Calculated properties

Compound	Space group	System	Functional	Remark	Result	experimental value
rhombohedral Bi₆SnIn₈	R-3, #148	-	r2SCAN+rVV10	-	plasma frequency 4.90 eV; rms Fermi velocity 7.97 ×10⁵ m/s; resistivity times mean free path 18.0 ×10⁻¹⁶ Ω m²; lowest plasma frequency 4.20 eV; highest plasma frequency 6.07 eV; resistivity times mean free path along best axis 12.6 ×10⁻¹⁶ Ω m²	-
trigonal CaAs₂O₆	P-31m, #162	v_As	r2SCAN with HSE06 band edges	-	unpaired electrons (charge -5) 0.00	-
ZnSiSb2	Pna21	-	DFT-PBEsol	-	bulk modulus 56 GPa	-
C15 NbCr2	Fd-3m	-	DFT-PBEsol	-	lattice constant a 6.870 Å; density 8.067 g/cm³; mean distance to the nearest neighbour 2.569 Å	a = 6.99 Å (MgCu2 type), density = 7.76 g/cm³
NbPd2Au	Pmmn	-	DFT-r2SCAN	-	states at Fermi level with spin-orbit coupling 0.61 per eV per atom	-
LaScO3	R3c	-	HSE06+BSE	doubtful	binding energy of the lowest direct exciton 0.438 eV; energy of the lowest bright exciton 5.455 eV; refractive index at 589 nm with excitons 2.195	LaScO3 (Pnma): refractive index = 2.11 (film, ellipsometry at 400 nm)
tetragonal ZnPt₂ScBa	I-4m2, #119	-	DFT-r2SCAN	-	colour CIELAB (L*) 71; colour CIELAB (a*) 12; colour CIELAB (b*) 3; colour CIELAB (C*) 12	-
tetragonal SnHgCu₂Te₄	I-42m, #121	conduction-band electrons	HSE06 with spin–orbit coupling	-	highest power factor over relaxation time (300 K) 3.8 ×10¹⁰ W/(m K² s); highest power factor over relaxation time (600 K) 11 ×10¹⁰ W/(m K² s); highest power factor over relaxation time (900 K) 19 ×10¹⁰ W/(m K² s)	-
tetragonal PtPd₄MnAs	P4/mmm, #123	-	DFT-r2SCAN	-	net moment 0.65 μB per atom	-
CaGeWO6	P-31c	-	DFT-r2SCAN	-	rms displacement at 298 K (O, c) 0.090 Å; rms displacement at 298 K (O, perpendicular to c) 0.085 Å	-
orthorhombic NiV₅Nb₃	Imm2, #44	-	PET-OMat-S (machine-learned potential)	-	energy of formation 0.00 eV per atom	-
Li2SO4·H2O	P21	-	DFT-r2SCAN	-	field gradient Vzz (S) -0.71 ×10²¹ V/m²; field gradient's asymmetry (S) 0.22; quadrupole coupling size (S) 1.19 MHz; highest NQR line (S) 0.602 MHz	-